Calculated properties

Within DFT (PBEsol), Ga$_{2}$AlAs$_{3}$ (space group I$\bar{4}$m2) (on the lattice of Ga2AlP3) (remark: without LO-TO splitting) is found to have a highest zone-center phonon frequency of 423 cm⁻¹.
CsSn$_{2}$ (space group P$\bar{3}$m1) was studied in phonons alone in PBEsol, at 300 K, where its mean free path of electrons at 300 K equals 3.7 nm.
Li2Rh2PdZn (space group P4/mmm) was studied in r2SCAN meta-GGA, where its net magnetic moment equals 0.00 μB per atom.
InGaN$_{2}$ (space group R3m) (-0.5% uniaxial strain along [0001]) was studied in PBE+D3, where its calculated smallest direct gap equals 0.163 eV. Experiment gives In0.5Ga0.5N (alloy, wurtzite, P63mc) a band gap of 1.75 eV (film, 295 K, optical absorption).